DFT results

Task: estimate the HSE06+D3(BJ) result for La$_2$CCl$_2$ (#164) (remark: without LO-TO splitting).
Answer: highest-frequency Γ mode without LO–TO splitting 464 cm^-1

Q: What does r2SCAN+D3(BJ) give for Ag$_2$NaAsSe$_4$ (#82)?
A: The heat of formation is -0.3 eV atom⁻¹.

Task: estimate the r2SCAN+rVV10 and r2SCAN result for GaSiPS (#156).
Answer: max. longitudinal piezo coefficient e 0.04 C m⁻², maximum d$_{33}$ over all directions 2.0 pC/N, highest piezoelectric d constant for shear deformation 4.7 pC/N, absolute value of the hydrostatic piezoelectric charge coefficient 0.3 pC/N, largest longitudinal open-circuit electric field per unit uniaxial stress 27.1 mV m/N and highest electromechanical coupling constant K² (thickness mode) 0.0 %

Task: estimate the r2SCAN+rVV10 result for BaLaInSe$_4$ (#11).
Answer: distance to the convex hull 76 meV/atom, cohesive energy 4.59 eV atom⁻¹ and calculated density 5.50 g/cm^3

Q: What does HSE06 hybrid DFT give for Al2TiO5 (Cmc21)?
A: The electronic part of the relative permittivity (ε$_{el}$) is 3.61, the refractive index is 1.90, the birefringence is 0.061, the reflectivity below the band gap is 0.096 and the electronic polarizability is 9.06 Å³ per formula unit.
Experiment gives Al2TiO5 (Cmcm) a refractive index of 2.025 (at 589 nm, least principal value).

Task: estimate the r2SCAN meta-GGA result for Sr$_2$CoH$_5$ (#107).
Answer: volume per atom 13 A^3/atom

Q: What does a fit to the RPA's screening (on r2SCAN's bands) give for KScHBP$_2$O$_9$ (#2)?
A: The screening parameter is 1.41 Å⁻¹.

Q: What does r2SCAN+U shifted to the HSE06 gap give for TlCdCrF$_6$ (#74)?
A: The direct optical absorption onset E$_{onset}$ at 1 μm⁻¹ is 5.70 eV, the computed onset energy in excess of the band gap E$_g$ is 0.60 eV, the direct optical absorption onset E$_{onset}$ at 10 μm⁻¹ is 6.82 eV, the 589 nm absorption coefficient due to k-conserving transitions is 0.00 per μm and the maximum theoretical PV efficiency for a 0.5-micrometer-thick absorber (direct absorption only) is 0.0 %.

Task: estimate the HSE06 hybrid DFT result for C$_2$H$_{20}$CuLi$_2$N$_6$O$_{22}$P$_6$ (#2).
Answer: computed VBM–CBM gap 4.1 eV

Q: What does r2SCAN+rVV10 give for MgHPO$_3$·6H$_2$O (#146)?
A: The heat of formation is -1.4 eV atom⁻¹.

Q: What does r2SCAN+rVV10 with HSE06 band edges give for TiSi (110) on Al$_2$Ge$_2$O$_7$ (100) (remark: this method failed a lab check: a barrier's change between two metals on one substrate)?
A: The barrier height Φ$_{Bn}$ is 1.39 eV and the barrier height Φ$_{Bp}$ is 4.27 eV.

Q: What does r2SCAN meta-GGA give for TaW$_2$Mo (#216)?
A: The nearest-neighbour bond length d(Ta–Mo) is 2.76 angstrom, the nearest-neighbour bond length d(Ta–W) is 2.76 angstrom and the NN W–W separation is 2.76 angstrom.

Q: What does r2SCAN meta-GGA give for Ag$_3$Ga$_4$ (#12)?
A: The Ag 4d orbital occupancy per atom is 9.7, the occupied Ag 4d band centre relative to E$_F$ is -5.50 eV, the Ga 4s orbital occupancy per atom is 1.3, the occupied Ga 4s band centre relative to E$_F$ is -5.97 eV, the Ga 4p orbital occupancy per atom is 2.1 and the occupied Ga 4p band centre relative to E$_F$ is -3.70 eV.

Task: estimate the r2SCAN meta-GGA result for CsPdF$_3$ (#221) (300 K).
Answer: median phonon mean free path for heat conduction 8.1 nm, median speed of heat-carrying phonons 2.2 km s⁻¹ and median relaxation time τ of the heat carriers 4.0 ps

Task: estimate the r2SCAN meta-GGA result for SrLa$_3$MgAlO$_8$ (#38).
Answer: static dielectric constant ε$_0$ 34

Task: estimate the HSE06 hybrid DFT result for substitutional C on the O site in a-La$_{20}$Al$_{20}$O$_{60}$ (at.%) (remark: this method failed its lab check; a learned potential made the glass).
Answer: standard deviation of the (+1/-2) trap level above E$_V$ among sites 0.26 eV

Q: What does r2SCAN meta-GGA give for Mg3NbPt4 (P4/mmm)?
A: The absorption cross section per particle volume (C$_{abs}$/V) for a small sphere immersed in water, 400 to 700 nm is 17 μm²/μm³ and the absorption cross section per particle volume (C$_{abs}$/V) for a small sphere immersed in water, 700 to 1350 nm is 3.6 μm²/μm³.

Task: estimate the WC result for the (010) surface of LaRhGe (C2/m) (8.8 Å film) (remark: doubtful: it includes the strain energy of another functional's geometry).
Answer: surface formation energy 1.6 J/m²

Task: estimate the r2SCAN+rVV10 result for a BeSnAsP(31-1) slab (#9).
Answer: surface formation energy 1.1 J/m²

Task: estimate the r2SCAN meta-GGA result for Ca2Pd2In3 (C2/m).
Answer: CIE 1976 lightness 80, a* value -1, b* (CIELAB color) 6 and CIELAB chroma C* 6

Q: What does r2SCAN meta-GGA give for Ti$_3$Pd$_3$GeSi$_2$ (#189)?
A: The heat of formation is -0.8 eV atom⁻¹.

Q: What does r2SCAN meta-GGA give for SrLa(BO$_3$)$_2$ (#15)?
A: The modulus of the lanthanum nuclear quadrupole coupling e²Qq/h is 49.0 MHz, the highest ν$_{NQR}$(La) is 10.2 MHz, the V$_{zz}$(B) is 2.67 ×10²¹ V/m², the η$_Q$(B) is 0.04, the modulus of the boron nuclear quadrupole coupling e²Qq/h is 2.62 MHz and the highest ν$_{NQR}$(B) is 1.31 MHz.

Q: What does HSE06 hybrid DFT give for NiPtF6 (R-3)?
A: The computed VBM–CBM gap is 4.3 eV.

Task: estimate the r2SCAN+rVV10 with HSE06 band edges result for TiN (001) bonded to A-type sesquioxide-structured La$_2$O$_3$ (0001).
Answer: barrier height Φ$_{Bn}$ 1.53 eV

Task: estimate the r2SCAN+rVV10 result for Bi$_4$Si$_3$O$_{12}$ (110) with a HfW$_2$ (110) overlayer (remark: this method failed a lab check: work of separation).
Answer: work of separation W$_{sep}$ 3.04 J/m²

Task: estimate the r2SCAN meta-GGA result for CaMoO$_4$ (#141) (300 K).
Answer: κ$_{lat}$ (a axis) 2.9 W m-1 K-1, lattice thermal conductivity κ$_l$ in the b direction 2.9 W m-1 K-1 and lattice thermal conductivity κ$_l$ in the c direction 2.3 W m-1 K-1
When CaMoO4 (I41/a) is measured, the thermal conductivity is 3.95 W/(m K) (in the basal plane, 295 K, quoted from Flournoy and Brixner 1965) and the thermal conductivity is 3.82 W/(m K) (along c, 295 K, quoted from Flournoy and Brixner 1965).

Q: What does r2SCAN meta-GGA give for CaEuAl3O7 (P21)?
A: The saturation magnetisation μ_0M_s is 0.46 T.

Q: What does r2SCAN meta-GGA give for Ag$_3$SiCl$_2$F$_6$ (#12)?
A: The Ag 4d contribution to N(E$_F$) in states per eV per Ag atom is 0.63, the Si 3p contribution to N(E$_F$) in states per eV per Si atom is 0.003, the Cl 3p contribution to N(E$_F$) in states per eV per Cl atom is 0.65 and the F 2p contribution to N(E$_F$) in states per eV per F atom is 0.048.

Task: estimate the rVV10 result for Zr$_2$SnS$_6$ (#164) (remark: without LO-TO splitting).
Answer: highest-frequency Γ mode without LO–TO splitting 336 cm^-1

Q: What does r2SCAN meta-GGA give for a Cu$_2$IrO$_5$(100) slab (#15) (O termination above Cu)?
A: The Δz of surface O (positive away from the slab center) is -0.13 angstrom.

Task: estimate the HSEsol result for Nb$_2$GaN (#194).
Answer: electronic DOS in a window of about ±0.2 eV centered on the Fermi energy 0.318 states/eV per atom

Q: What does r2SCAN meta-GGA give for YPd2Zn2 (I4/mmm)?
A: The ε″ (interband, 3 eV) is 8.2 and the ε″ (interband, 5 eV) is 5.6.